| formula | space group | system | method | remark | result | expt. |
|---|---|---|---|---|---|---|
| Cs3AcO3 | Imma | - | r²SCAN+rVV10 | - | energy above the hull (EAH) 46 meV per atom; cohesive energy (E_coh) 4.17 eV/atom; crystal density 5.90 g/cc; energy of formation including the spin-orbit interaction -2.071 eV/atom | - |
| Ni3PtGa4 | R3 | - | DFT-r2SCAN | - | D(E_F) with spin-orbit interaction 0.29 per eV per atom | - |
| Cu2RhO2(SeO4) | C2/c | - | DFT-HSE06 | - | calculated band gap 0.00 eV | - |
| SrHfO3 | Pnma | on the r2SCAN structure | G0W0@r²SCAN | - | calculated band gap 6.63 eV | SrHfO3 (Pnma): band gap = 6.1 eV (film, spectroscopic ellipsometry) |
| MnRh4Zn2Ge | P4/mmm | - | r²SCAN+SOC | - | orbital moment of Rh for c-axis magnetisation -0.004 Bohr magnetons | - |
| CdInPS | R3m | H_i defect | r²SCAN+rVV10 with HSE06 band edges | further charges may be stable | (−/+) thermodynamic transition level above the valence band edge 1.55 eV; (−/+) thermodynamic transition level below the conduction band edge 0.03 eV | - |
| AgSnF5 | C2/c | - | DFT-r2SCAN | - | effective hole mass along a direction tilted 4° from the normal to the b–c plane 8.4 m₀; hole effective mass along b 18 m₀; m_h at 4° to [001] 26 m₀ | - |
| CrNi4Pt7 | P-1 | - | DFT-r2SCAN | - | EFG asymmetry parameter η at the Cr site 0.96; absolute value of the nuclear quadrupole coupling constant of chromium 2.47 MHz; Cr NQR frequency ν_NQR (highest line) 1.41 MHz | - |
| tetragonal AgGaS2 | - | -0.8% biaxial strain in the (100) plane | MACE-MPA-0+D3(BJ) (machine-learned potential) | - | volume 21.2 Å3/atom | unstrained AgGaS2 (I-42d): volume = 21.15 Å³/atom (diffraction) |
| Zn2SeS | P-4m2 | CB electrons | r²SCAN+SOC | - | Seebeck coefficient S at T = 900 K and doping concentration 1e+18 cm⁻³ -411 μV K⁻¹; Seebeck coefficient S at T = 900 K and doping concentration 1e+19 cm⁻³ -221 μV K⁻¹; Seebeck coefficient S at T = 900 K and doping concentration 1e+20 cm⁻³ -79 μV K⁻¹ | - |
| calcium fluoride (111)/zirconium disulfide (0001) stack | - | - | r²SCAN+rVV10 | - | separation work 0.290 J m-2; shortest nearest-neighbor distance across the interface 3.24 Å; interfacial dipole energy 0.429 eV | - |
| trigonal BaSi2 | P-3m1 | - | DFT-r2SCAN | - | phonon energy ħω below which 50% of the resistivity ρ(77 K) arises 12 meV | - |
| BaLaAl2Ge | Cmcm | - | DFT-r2SCAN | - | per-atom electron population of the occupied Al(3p) states 2.2; mean energy of the filled aluminum 3p states measured from the Fermi level -2.27 eV; per-atom electron population of the occupied Ge(4s) states 1.5; mean energy of the filled germanium 4s states measured from the Fermi level -8.21 eV; per-atom electron population of the occupied Ge(4p) states 3.6; mean energy of the filled germanium 4p states measured from the Fermi level -1.95 eV | - |
| MnFe3O5(132) | Cmcm | terminated by O (out of FeO), with Fe (out of FeO) and O beneath, from the bulk band edges | DFT-HSE06 | - | surface IP 4.61 eV | - |
| CsRbSiS3 | C2/m | - | r²SCAN+SOC | - | spin splitting of the valence band 0.00 meV; linear-in-k valence-band spin-splitting parameter 0.00 eV Å; conduction band spin-splitting energy 0.00 meV; spin-splitting coefficient α for conduction electrons 0.00 eV Å | - |
| interface of InAs1−xSbx (x = 0.3125) with In0.5Ga0.5As0.75Sb0.25, strained to GaSb (001) | - | - | HSE06+SOC | - | calculated energy gap of In0.5Ga0.5As0.75Sb0.25 0.165 eV | - |
| ZrTa14Nb | Cmmm | - | DFT-r2SCAN | - | per-atom electron population of the occupied Zr(4d) states 3.2; mean energy of the filled zirconium 4d states measured from the Fermi level -1.68 eV; per-atom electron population of the occupied Ta(5d) states 4.0; mean energy of the filled tantalum 5d states measured from the Fermi level -1.68 eV; per-atom electron population of the occupied Nb(4d) states 4.4; mean energy of the filled niobium 4d states measured from the Fermi level -1.63 eV | - |
| InP | - | Si_In defect | DFT-HSE06 | shallow levels aren't counted | only stable charge state 1 e | - |
| Ba4CaLa3Te8 | R-3m | - | r²SCAN+rVV10 | - | ΔH_f -1.96 eV/atom | - |
| FeAl6Ge2 | P-62m | Vac_Ge^{0} defect, Ge-rich | DFT-r2SCAN | - | formation energy without structural relaxation 1.75 eV | - |
| CaLaAuGa | F-43m | - | SCAN | - | electronic density of states near the Fermi level (within about 0.2 eV) 0.571 states/eV per atom; average Fermi velocity 5.382 10⁵ m/s | - |
| SnGeSb2Te5 | R3m | - | r²SCAN+rVV10 | - | lowest zone-center optical phonon frequency (negative if imaginary) 25.90 cm-1 | - |
| Rb2PaOs3O12 | C2 | - | DFT-r2SCAN | - | per-atom electron population of the occupied Os(5d) states 5.1; mean energy of the filled osmium 5d states measured from the Fermi level -5.10 eV; per-atom electron population of the occupied O(2p) states 4.8; mean energy of the filled oxygen 2p states measured from the Fermi level -4.06 eV | - |
| non-crystalline Zr-Y-O-N (cation ratio Zr:Y = 54:46, N/(N+O) = 0.05) | - | - | r²SCAN+rVV10 | a learned potential made the glass | κ_min (Cahill-Pohl, 300 K) 1.0 W m-1 K-1; high-temperature limit of the Cahill-Pohl minimum thermal conductivity 1.2 W m-1 K-1; speed of sound (longitudinal) 5.84 km/s; transverse speed of sound 3.02 km/s | - |
| Sr2Ta2O5N | P4/mmm | - | DFT-r2SCAN | - | mean Sr Bader volume 16.3 Å³; mean Ta Bader volume 9.5 Å³; mean O Bader volume 12.9 Å³; mean N Bader volume 14.7 Å³ | - |
| SbP5 | Cm | - | r²SCAN+rVV10 and r²SCAN | signs depend on the cell's orientation | piezoelectric stress coefficient e11 -0.54 C m⁻²; piezoelectric stress coefficient e12 -0.15 C m⁻²; piezoelectric stress coefficient e13 0.00 C m⁻²; piezoelectric stress coefficient e15 -0.01 C m⁻²; piezoelectric stress coefficient e24 -0.01 C m⁻²; piezoelectric stress coefficient e26 -0.06 C m⁻² | - |
| Ba2ZnBiAs | P21/m | at 300 K | r²SCAN+rVV10 | - | median phonon group velocity (heat-carrying modes, minimum-κ direction) 1.0 km/s; median τ_ph (heat carriers, lowest-κ direction) 15 ps | - |
| GaRh3O6 | Pc | - | DFT-HSE06 | - | calculated band gap 2.78 eV | - |
| BaAu9In2 | R-3m | - | DFT-r2SCAN | - | reflectance at 450 nm 55 %; reflectance at 550 nm 57 %; reflectance at 633 nm 57 %; reflectance at 650 nm 57 % | - |
| Ba2GdInTe5 | Cmc21 | - | DFT-PBEsol | - | volume 35.1 Å3/atom | volume = 35.32 Å³/atom (153 K, diffraction) |
| Au2Cd | Immm | - | PET-OMAD-S (machine-learned potential) | - | Hill shear modulus 20.71 GPa; Young's modulus E in the Hill approximation 58.83 GPa; Poisson's ratio (Voigt–Reuss–Hill average) 0.420; polycrystalline P-wave velocity 3.088 km/s; transverse elastic wave velocity in the polycrystal 1.144 km/s; θ_D from elastic constants 148.3 K | - |
| Sr4NpN4 | C2/m | - | r²SCAN+rVV10 | - | size of the spin moment per neptunium atom with spin-orbit interaction included 0.95 Bohr magnetons | - |